Calculated properties

Within PBEsol, tetragonal LuBi₂O₄Cl (P4/mmm, no. 123) is found to have a softest optical mode frequency at q = 0 (negative if unstable) of 57.38 1/cm, an isotropically averaged linear thermal expansion coefficient (TEC) at 300 K of 14.57 ppm/°C, a Grüneisen constant γ at 300 K of 1.428, a constant-pressure heat capacity at 300 K of 173.60 J/(mol K) and an entropy at 298.15 K of 219.92 J/(mol K).

TiNi2Al (Fm-3m) was studied in PBEsol, where its softest optical mode frequency at q = 0 (negative if unstable) equals 117.5 1/cm, its isotropically averaged linear thermal expansion coefficient (TEC) at 300 K equals 10.85 ppm/°C, its Grüneisen constant γ at 300 K equals 1.872, its constant-pressure heat capacity at 300 K equals 94.88 J/(mol K) and its entropy at 298.15 K equals 116.44 J/(mol K).

Within PBEsol, cubic Nb₃Sb (niobium antimonide) (Pm3̄n, no. 223) is found to have a softest optical mode frequency at q = 0 (negative if unstable) of 112.2 1/cm, an isotropically averaged linear thermal expansion coefficient (TEC) at 300 K of 6.955 ppm/°C, a Grüneisen constant γ at 300 K of 1.772, a constant-pressure heat capacity at 300 K of 96.60 J/(mol K) and an entropy at 298.15 K of 126.76 J/(mol K). Measurements on Nb0.75Sb0.25 (alloy, Pm-3n) find a heat capacity of 24.45 J/(mol K) (300 K, heat-pulse calorimetry).

Within PBEsol, CuAu-type In₀.₅Ga₀.₅As is found to have a softest optical mode frequency at q = 0 (negative if unstable) of 57.35 1/cm, an isotropically averaged linear thermal expansion coefficient (TEC) at 300 K of 5.693 ppm/°C, a Grüneisen constant γ at 300 K of 0.678, a constant-pressure heat capacity at 300 K of 47.30 J/(mol K) and an entropy at 298.15 K of 72.82 J/(mol K).

L12 Pd₃Sn (Pm3̄m, no. 221) was studied in PET-OMAD-S (machine-learned potential), where its softest optical mode frequency at q = 0 (negative if unstable) equals 114.0 1/cm, its isotropically averaged linear thermal expansion coefficient (TEC) at 300 K equals 12.88 ppm/°C, its Grüneisen constant γ at 300 K equals 2.473, its constant-pressure heat capacity at 300 K equals 99.00 J/(mol K) and its entropy at 298.15 K equals 152.36 J/(mol K). Measurements on it find a linear thermal expansion coefficient of 12.8 10⁻⁶/K (293 K).

trigonal BeZn₂S₃ (beryllium zinc sulfide) (P3m1, no. 156) was studied in PET-OMAD-S (machine-learned potential), where its softest optical mode frequency at q = 0 (negative if unstable) equals 65.23 1/cm, its isotropically averaged linear thermal expansion coefficient (TEC) at 300 K equals 6.852 ppm/°C, its basal-plane linear expansion coefficient α⊥ at 300 K equals 6.750 ppm/°C, its c-axis coefficient of thermal expansion (CTE) at 300 K equals 7.056 ppm/°C, its Grüneisen constant γ at 300 K equals 0.823 and its constant-pressure heat capacity at 300 K equals 128.52 J/(mol K).

Within PET-OMAD-S (machine-learned potential), trigonal titanium aluminide (TiAl) (P3̄m1, no. 164) is found to have a softest optical mode frequency at q = 0 (negative if unstable) of 106.3 1/cm, an isotropically averaged linear thermal expansion coefficient (TEC) at 300 K of -0.326 ppm/°C, a basal-plane linear expansion coefficient α⊥ at 300 K of -16.28 ppm/°C, a c-axis coefficient of thermal expansion (CTE) at 300 K of 31.58 ppm/°C, a Grüneisen constant γ at 300 K of -0.038 and a constant-pressure heat capacity at 300 K of 45.86 J/(mol K). Experiment gives TiAl (P4/mmm) a linear thermal expansion coefficient of 11 10⁻⁶/K (296 to 1273 K) and a heat capacity of 49.24 J/(mol K) (298 K). Experiment gives TiAl (γ, P4/mmm) a linear thermal expansion coefficient of 11 10⁻⁶/K (polycrystal, 300 K).

cubic niobium iron antimonide (NbFeSb) (F4̄3m, no. 216) was studied in PBEsol, where its softest optical mode frequency at q = 0 (negative if unstable) equals 211.7 1/cm, its isotropically averaged linear thermal expansion coefficient (TEC) at 300 K equals 6.522 ppm/°C, its Grüneisen constant γ at 300 K equals 1.620, its constant-pressure heat capacity at 300 K equals 69.09 J/(mol K) and its entropy at 298.15 K equals 83.49 J/(mol K). Measurements on NbFeSb (F-43m) find a linear thermal expansion coefficient of 8 10⁻⁶/K (powder, 300 to 1073 K, high-temperature XRD in He).

hexagonal beryllium (Be) (P6₃/mmc, no. 194) was studied in PET-OMAD-S (machine-learned potential), where its softest optical mode frequency at q = 0 (negative if unstable) equals 466.3 1/cm, its isotropically averaged linear thermal expansion coefficient (TEC) at 300 K equals 12.77 ppm/°C, its basal-plane linear expansion coefficient α⊥ at 300 K equals 13.85 ppm/°C, its c-axis coefficient of thermal expansion (CTE) at 300 K equals 10.61 ppm/°C, its Grüneisen constant γ at 300 K equals 1.374 and its constant-pressure heat capacity at 300 K equals 15.92 J/(mol K). When it is measured, the linear thermal expansion coefficient is 12.4 10⁻⁶/K (technical grade), the linear thermal expansion coefficient is 12 10⁻⁶/K (α, hcp, in the basal plane, 293 K), the linear thermal expansion coefficient is 11 10⁻⁶/K (along c, 291 to 593 K, X-ray diffraction), the Grüneisen parameter is 1.18 (from cV/beta extrapolated to 0 K) and the heat capacity is 16.44 J/(mol K) (α, 298 K).

Within PBEsol, NiAs-type titanium arsenide (TiAs) is found to have a softest optical mode frequency at q = 0 (negative if unstable) of 189.8 1/cm, an isotropically averaged linear thermal expansion coefficient (TEC) at 300 K of 8.031 ppm/°C, a basal-plane linear expansion coefficient α⊥ at 300 K of 5.576 ppm/°C, a c-axis coefficient of thermal expansion (CTE) at 300 K of 12.94 ppm/°C, a Grüneisen constant γ at 300 K of 1.316 and a constant-pressure heat capacity at 300 K of 47.38 J/(mol K).

Within PBEsol, hcp Sc (P63/mmc) is found to have a softest optical mode frequency at q = 0 (negative if unstable) of 135.8 1/cm, an isotropically averaged linear thermal expansion coefficient (TEC) at 300 K of 8.882 ppm/°C, a Grüneisen constant γ at 300 K of 0.874, a constant-pressure heat capacity at 300 K of 25.10 J/(mol K) and an entropy at 298.15 K of 34.01 J/(mol K). In experiments on it, the linear thermal expansion coefficient is 10.26 10⁻⁶/K (hcp (α), 298 K, average over directions), the Grüneisen parameter is 1.16 (hcp (α), 298 K), the heat capacity is 6.01 cal/(mol K) (298 K) and the standard entropy is 35 J/(mol K) (hexagonal).

Na2O (Fm-3m) was studied in PBEsol, where its softest optical mode frequency at q = 0 (negative if unstable) equals 238.3 1/cm, its isotropically averaged linear thermal expansion coefficient (TEC) at 300 K equals 26.95 ppm/°C, its Grüneisen constant γ at 300 K equals 1.504, its constant-pressure heat capacity at 300 K equals 69.27 J/(mol K) and its entropy at 298.15 K equals 75.27 J/(mol K). Experiment gives Na2O (Fm-3m) a heat capacity of 69.1 J/(mol K) (298 K) and a standard entropy of 75.06 J/(mol K) (298.15 K).

Within PBEsol, chalcopyrite copper aluminium diselenide (CuAlSe2) is found to have a softest optical mode frequency at q = 0 (negative if unstable) of 62.24 1/cm, an isotropically averaged linear thermal expansion coefficient (TEC) at 300 K of 6.405 ppm/°C, a Grüneisen constant γ at 300 K of 0.793, a constant-pressure heat capacity at 300 K of 92.20 J/(mol K) and an entropy at 298.15 K of 134.20 J/(mol K).

In4P3Bi (P-43m) was studied in PET-OMAD-S (machine-learned potential), where its softest optical mode frequency at q = 0 (negative if unstable) equals 42.66 1/cm, its isotropically averaged linear thermal expansion coefficient (TEC) at 300 K equals 5.810 ppm/°C, its Grüneisen constant γ at 300 K equals 0.686, its constant-pressure heat capacity at 300 K equals 186.64 J/(mol K) and its entropy at 298.15 K equals 297.36 J/(mol K).

tetragonal ordered AlAs₀.₇₅Sb₀.₂₅ (I4̄2m, no. 121) was studied in PET-OMAD-S (machine-learned potential), where its softest optical mode frequency at q = 0 (negative if unstable) equals 80.87 1/cm, its isotropically averaged linear thermal expansion coefficient (TEC) at 300 K equals 3.161 ppm/°C, its Grüneisen constant γ at 300 K equals 0.386, its constant-pressure heat capacity at 300 K equals 44.72 J/(mol K) and its entropy at 298.15 K equals 59.18 J/(mol K).

L12 TaIr₃ (Pm3̄m, no. 221) was studied in PBEsol, where its softest optical mode frequency at q = 0 (negative if unstable) equals 130.0 1/cm, its isotropically averaged linear thermal expansion coefficient (TEC) at 300 K equals 5.818 ppm/°C, its Grüneisen constant γ at 300 K equals 2.294, its constant-pressure heat capacity at 300 K equals 97.60 J/(mol K) and its entropy at 298.15 K equals 137.64 J/(mol K).